DFT results

formula; space group; case; experimental value; functional; remark; result
rocksalt vanadium(III) nitride; No. 225; -; -; GGA-PBE; -; magnetization M 0.00 μB/atom
BaF3; No. 11; -; -; r²SCAN; -; elastic stiffness constant C46 -1.5 GPa
KCu2NbSe4; Ama2; K vacancy, in the growth that favours it most; -; r2SCAN+rVV10 with HSE06 band edges; -; "E_f(q = 0, EF = E_VBM) 1.24 eV; E_f(q = -1, EF = E_VBM) 1.37 eV"
CaMg2Au6; No. 71; -; -; r²SCAN; -; "bare intraband plasma frequency ħω_p 5.88 eV; lowest of the three principal unscreened plasma energies 4.81 eV; position of the lowest plasmon resonance 8.72 eV; −ε′/ε″ (633 nm) 0.77; solar absorptance at zero transmittance 29 %; VLT (10 nm film) 31 %"
Sc2GeTe4; No. 12; point defect As_Ge; -; r2SCAN+rVV10 with HSE06 band edges; further charges may be stable; "zero-phonon transition energy for hole capture by the q = -1 defect 0.48 eV; relaxation energy E_rel (hole capture, initial charge -1) 0.20 eV; average phonon energy ⟨ħω⟩ for hole trapping at a defect of charge -1 25 meV; Huang–Rhys factor S (lower bound, hole capture, q = -1) 7.9; classical barrier ΔEb for non-radiative hole capture in the -1 charge state 0.10 eV; PL peak position for radiative hole capture by the -1 charge state 0.29 eV"
enargite Cu3AsS4(110) with a monoclinic CuAl(10-1) overlayer; -; -; -; r2SCAN+rVV10; this method failed a lab check: work of separation; ideal work of separation 1.71 J/m^2
InGaZnO4; P2/m; Al on Ga's site next to a vacancy of Ga, an ordered alloy; -; r²SCAN; "the host may rearrange around Al_Ga–v_Ga(0); Al_Ga–v_Ga can rearrange into a lower defect; the host may rearrange around v_Ga(0); v_Ga can rearrange into a lower defect"; association energy (Al_Ga^{0} + v_Ga^{0} ⇌ (Al_Ga–v_Ga)^{0}, positive if bound) 0.07 eV
Cu2WO4; No. 2; -; -; r²SCAN; -; magnetization M 0.00 μB/atom
Cs2HgSn3Se8; No. 19; -; a = 7.92, b = 12.666, c = 18.538 Å (293 K, diffraction, on the paper's own axes); revPBE+D3; -; "unit-cell parameter a 7.926 Å; b 12.472 Å; c 18.501 Å"
Sc12Ni6Au; No. 204; -; -; r²SCAN; metallic, and in good metals electrons carry most of the heat; "bulk modulus divided by modulus of rigidity 2.95; longitudinal speed of sound 4.87 km s⁻¹; shear sound velocity 2.36 km s⁻¹; Debye velocity 2.65 km s⁻¹; Debye temperature TD 297 K; minimum phonon thermal conductivity 0.76 W/m-K"
CsRbNbF6; No. 163; -; -; r²SCAN; -; "number of electrons in occupied 5p states per Cs atom 6.0; centre of gravity of the occupied Cs 5p states with respect to the top of the valence band -9.39 eV; number of electrons in occupied 4p states per Rb atom 6.0; centre of gravity of the occupied Rb 4p states with respect to the top of the valence band -11.87 eV; number of electrons in occupied 4d states per Nb atom 2.5; centre of gravity of the occupied Nb 4d states with respect to the top of the valence band -5.64 eV"
amorphous Ti50Zr31B19; -; -; -; r²SCAN; a learned potential made the glass; "gravimetric density 5.343 g/cm3; formation energy E_f -0.098 eV atom⁻¹"
LiCl·H2O; No. 63; point defect H_i, under the most favorable growth conditions for the defect; -; r2SCAN with HSE06 band edges; -; energy of defect formation with the Fermi level at the gap centre 2.06 eV
Mo2TeSeS2; No. 156; absolute temperature 600 K; -; r2SCAN+rVV10; -; "κ-weighted median phonon group velocity for transport along the least conductive direction 1.4 km s⁻¹; κ-weighted median phonon lifetime for transport along the least conductive direction 50 ps"
NbFeRuPt; No. 47; -; -; r²SCAN; -; "ρλ along the worst axis 12.5 ×10⁻¹⁶ Ω m²; transport spin polarization Pt -46 %"
La2ScAl3; No. 166; -; -; r²SCAN; -; "average Bader volume of La 25.6 Å^3; average Bader volume of Sc 13.8 Å^3; average Bader volume of Al 27.1 Å^3"
A-type yttrium sesquioxide; -; under uniaxial strain of -3% in the [11-20] direction; unstrained Y2O3 (cubic, Ia-3): band gap = 5.6 eV; B3PW91; -; calculated band gap 6.10 eV
RbNaMg2Sb2; P4mm; -; -; r2SCAN+rVV10 shifted to the HSE06 gap; -; "long-wavelength refractive index 2.79; ε∞ 7.79; n at 589 nm 3.34; Δn(λ → ∞) 0.050; birefringence at 589 nm 0.087; direct optical absorption onset E_onset at 1 μm⁻¹ 1.61 eV"
KCrO3(IO3); P21/c; -; -; r2SCAN+rVV10 shifted to the HSE06 gap; -; "long-wavelength refractive index 2.02; ε∞ 4.07; n at 589 nm 2.09; Δn(λ → ∞) 0.105; birefringence at 589 nm 0.119; Abbe coefficient 19"
(021)-oriented ZrTi2O surface; No. 65; -; -; r2SCAN+rVV10; -; E_surf 2.22 J/m^2
Sr2Pb2CuFeO6; No. 30; -; -; r2SCAN+U; -; "closest Cu–O contact distance 1.84 Å; closest Fe–O contact distance 1.95 Å; closest Pb–O contact distance 2.16 Å; closest Sr–O contact distance 2.60 Å"
MnNi3Ga; No. 65; -; -; r²SCAN; -; "max. atomic moment 3.57 μ_B; saturation magnetisation μ_0M_s 0.00 T; magnitude of the spin polarization at the Fermi level 0.00 %; energy gain of the FM state over the most stable alternative spin configuration -90 meV per magnetic atom"
CaRh3Sn6; Cmcm; -; -; r²SCAN; -; calculated SOC-corrected band gap 0.00 eV
ZrNb3FeN5; No. 44; -; -; WC; -; "DOS near EF (about ±0.2 eV) 0.380 states/eV per atom; electron spin polarization in an energy window around EF -15.71 %; largest atomic spin magnetic moment 2.618 μ_B"
Mg2SnGeN4; Pmn21; Al on Ge's site; -; r2SCAN with HSE06 band edges; further charges may be stable; free-to-bound emission linewidth at 300 K (electron capture in charge state 0) 0.45 eV
Ce3Al4Si6; No. 164; -; -; HSE; -; calculated band gap 0.00 eV
(011)-oriented Sc2ZrN3 surface; No. 71; outermost layer N, subsurface Zr and, on the other side, outermost layer Sc, subsurface N and Sc; -; r²SCAN; -; "mean specific surface energy 2.69 J/m^2; average of the principal surface stresses (mean of both faces, tension positive) -0.5 N/m"
In3GaO6; Cmc21; -; -; r²SCAN; -; "upper bound on the polarization switching barrier 154 meV per atom; upper limit on the depth of the polar energy well 70.9 meV per atom; intrinsic coercive field Ec (upper bound) 222 MV/cm; nonpolar reference energy per atom above the polar state 112 meV per atom"
Hg4PbTe5; No. 166; -; -; GGA-PBEsol; -; volume per atom 28.2 Å³/atom
AgPb(CO3)2; No. 15; -; -; r²SCAN; -; "antiferromagnetic transition temperature 69 K; MFA critical temperature Tc 160 K; paramagnetic Curie temperature θp -160 K; total magnon bandwidth W_mag 97 meV; speed of the fastest magnons 70 km s⁻¹"
(010)-oriented CaP4 surface; No. 14; film thickness 10.3 Å; -; r²SCAN; -; E_vac − E_VBM 4.65 eV
Ag2MnSiSe4; No. 31; absolute temperature 300 K; -; r2SCAN+rVV10; -; "50% thermal conductivity accumulation frequency at 100 nm grain size 27 cm^-1; 90% thermal conductivity accumulation frequency at 100 nm grain size 126 cm^-1"